Computed values

Q: What does PET-OMAD-S (machine-learned potential) give for Au1 In1 Pd1 Sb1 (No. 156)?
A: The bulk modulus is 98 GPa.

Task: estimate the r2SCAN+rVV10 result for Cl6 Cs2 In1 Y1 (No. 225).
Answer: volume 35.1 Å³ per atom

Q: What does PBE give for I3 K1 Mn1 (No. 62)?
A: The largest atomic moment is 4.39 μB, the magnetisation is 0.00 T and the lead of parallel spins over the best other order is -13 meV per magnetic atom.

Q: What does PBEsol give for the (100) surface of Ta2TiC3 (C2/m) (19.8 Å film)?
A: The surface energy is 1.94 J/m².

Q: What does r2SCAN give for BaAlGeH (P3m1)?
A: The energy of formation is -0.64 eV per atom.

Q: What does PET-OMAD-S (machine-learned potential) give for tetragonal PtS (2.5 GPa)?
A: The volume is 17.9 Å³ per atom.
As measured, PtS (P42/mmc) at ambient pressure has a volume of 18.36 Å³/atom (diffraction).

Task: estimate the r2SCAN+rVV10 result for Cl6 Li1 Tl2 Y1 (No. 225).
Answer: density 4.54 g/cm³, energy above competing phases 29 meV/atom and cohesive energy 3.86 eV/atom
Experiment gives Cl6 Li1 Tl2 Y1 (phase not stated) a density of 4.58 g/cm³ (single crystal, 1% Ce-doped).

Q: What does r2SCAN+rVV10 give for KTaN2 (P4/nmm)?
A: The volume is 16.7 Å³ per atom.

Task: estimate the vdW-DF-cx result for a two-dimensional crystal of rhombohedral CrCl3 (1-layer-thick film).
Answer: cleavage energy 0.33 J/m²

Task: estimate the PBE result for Al3 Au1 (No. 194).
Answer: volume 18.1 Å³ per atom

Task: estimate the WC result for Au1 Li1 (No. 194).
Answer: volume 18.2 Å³ per atom

Q: What does r2SCAN give for ZnMnTe2 (P-4m2)?
A: The density is 5.21 g/cm³ and the cohesive energy is 2.88 eV/atom.